| crystal | symmetry | case | method | remark | result | experiment |
|---|---|---|---|---|---|---|
| indium aluminum phosphide (InAl<sub>2</sub>P<sub>3</sub>) | Imm2 | - | r2SCAN+rVV10 | - | largest principal effective mass of holes 5.23 mₑ; splitting between the top two valence bands at the VBM 0.11 eV; smallest splitting between the lowest and next conduction bands near the conduction band minimum 0.55 eV; smallest energy separation to the next band among states near the valence band maximum 0.02 eV | - |
| Ir2ZnAl | Fm-3m | - | DFT-r2SCAN | - | ρ<sub>calc</sub> 14.73 g/cm³; formation energy with respect to competing phases 7 meV per atom; cohesive energy E<sub>c</sub> 5.49 eV/atom; density of states at the Fermi energy 0.22 per eV per atom | - |
| gallium aluminum arsenide (Ga<sub>2</sub>AlAs<sub>3</sub>) | Imm2 | (010)-oriented surface, 12.2 Å thick film | PET-OMAD-S (machine-learned potential) | - | surface energy σ 0.6 J m-2 | - |
| BaAlGeH | P3m1 | under 4 GPa | PBE+D3(BJ) | - | softest optical mode frequency at q = 0 (negative if unstable) 123.8 cm^-1 | - |
| HfGeSiO<sub>6</sub> | P2 | - | DFT-PBE | - | ρ<sub>calc</sub> 3.770 g/cm³; nearest-neighbor distance averaged over all atoms 1.705 Å; unit-cell edge length a 5.360 Å; length of lattice vector b 6.138 Å; c-axis length 5.652 Å; angle β between the conventional lattice vectors a and c 117.3 deg | - |
| Li<sub>2</sub>PdZn intermetallic | F-43m | wavelength: 633, thickness: 10 | DFT-PBE | - | chroma C* 10; integrated solar absorptance A<sub>sol</sub> of an optically flat surface 23 %; luminous transmittance T<sub>lum</sub> at a film thickness of 10 nm 45 %; width of the hyperbolic energy window 0.00 eV | - |
| B1 SrTe | - | (111) biaxial strain, ε = +3.6% | DFT (LDA) | - | theoretical band gap 1.3 eV | unstrained SrTe (Fm-3m): smallest direct gap = 3.6 eV (optical spectroscopy) |
| NaGaSeS | Fmmm | - | r2SCAN+rVV10 | - | total (electronic + ionic) dielectric constant 12 | - |
| zinc-blende GaAs | F-43m | at 1 GPa | PBE0 | - | theoretical minimum direct band gap 2.049 eV | GaAs (sphalerite, F-43m) at ambient pressure: band gap = 1.43 eV (at Γ) |
| LiB<sub>3</sub>O<sub>5</sub> | P1 | - | DFT-HSE06 | - | theoretical smallest direct gap 8.63 eV; ρ<sub>calc</sub> 2.73 g/cm³; formation energy with respect to competing phases 82 meV per atom | LiB3O5 (Pna21): band gap = 7.78 eV (298 K, direct), density = 2.47 g/cm³ (single crystal) |
| Cd impurity in Ag at 450 °C and +0.4 GPa | - | - | LDA | positive pressure is hydrostatic tension | solute relaxation volume 2.52 Å3; attempt frequency (ν*) 1.91 THz; activation energy for solute diffusion 1.87 eV; log₁₀[D<sub>solute</sub>/(cm² s⁻¹)] -14.89 | - |
| (Mg, Te) co-doped GaP–40% GaAs (10^18.8 cm⁻³ Mg, 10^18.6 cm⁻³ Te) annealed at 600 °C after growth at 1000 °C in 10^−4 bar of hydrogen at anion share 0.77 | - | - | r2SCAN | - | log10 of the free hole concentration p in cm⁻³ 18.37; log10 of the solubility limit in cm⁻³ 18.95; supersaturation Δμ -0.0181 eV | - |
| BiSb<sub>3</sub>Se<sub>2</sub>Te<sub>4</sub> | R3m | - | PBE+D3(BJ) | - | E<sub>f</sub> -0.2 eV/atom | - |
| rubidium lithium hafnium selenide (Rb<sub>2</sub>Li<sub>2</sub>HfSe<sub>4</sub>) | C222 | temperature: 300 | Boltzmann equation in PET-MAD, on a structure that the potential relaxed and DFT didn't | - | proportion of lattice thermal conductivity due to interband phonon tunnelling at 300 K (Boltzmann transport, machine-learned interatomic potential) 19 %; relative contribution of four-phonon processes to the scattering of heat-carrying modes at 300 K, from the Boltzmann transport equation with a machine-learned potential 20 %; Λ<sub>50</sub> at 300 K (phonon BTE, MLIP) 7.9 nm | - |
| GdScAu<sub>2</sub> intermetallic | Fm-3m | - | DFT-r2SCAN | - | net magnetic moment μ 0.0 μ_B/atom | - |
| Cs2KOsO6 | C2/m | - | DFT-r2SCAN | - | E<sub>f</sub> -1.5 eV/atom | - |